Simulation summary

compound & symmetry & case & method & remark & result & lab value \\
\hline
ZnMnFe$_{4}$O$_{8}$ & F$\bar{4}$3m, No. 216 & - & r2SCAN+U & - & stiffness coefficient c$_{11}$ 242 GPa; stiffness coefficient c$_{12}$ 146 GPa; stiffness coefficient c$_{44}$ 88.8 GPa & - \\
magnesium sesquicarbide & C2/m, No. 12 & - & hybrid DFT (HSE06) & - & a-axis lattice constant 4.782 Å; cell length b 4.665 Å; lattice constant c 5.010 Å; crystallographic density D$_{x}$ 2.598 g/cm^3; average distance from each atom to its closest neighbor 1.684 Å; ∠(a, c) of the conventional cell 104.5 degrees & a = 4.831, b = 4.7 Å (synchrotron powder X-ray diffraction, on the paper's own axes), density = 2.58 g/cm³ (β, monoclinic) \\
neodymium tantalate & C2/c, No. 15 & - & DFT (r2SCAN) & - & energy of the self-trapped electron level below the conduction band edge 1.60 eV; stabilization energy due to electron self-trapping 0.58 eV & - \\
FeRh$_{2}$Pt & I$\bar{4}$m2, No. 119 & (100) surface, 7.6-Å-thick slab & PBEsol+DMFT & - & highest long-lived on-site d-electron moment in the paramagnetic (PM) phase 2.925 μB; largest unscreened (instantaneous) d-shell local moment 3.056 μB & - \\
Sc4Bi3Se & Cmmm & - & r2SCAN+rVV10 & - & ΔH$_{f}$ -1.07 eV per atom & - \\
titanium(II) sulfide & I4$_{1}$md, No. 109 & - & DFT (r2SCAN) & - & density of electronic states at ε$_{F}$ 0.051 per eV per atom & - \\
zinc-blende SiGe & - & silicon-site arsenic neighboring germanium-site phosphorus, long-range-ordered alloy & hybrid DFT (HSE06) & As_Si–P_Ge can rearrange into a lower defect; shallow levels aren't counted & minimum stable defect charge q 0 e & - \\
Ca4GaNbO8 & P21/c & - & DFT (r2SCAN) & - & energy offset between the first and second valence bands 0.00 eV & - \\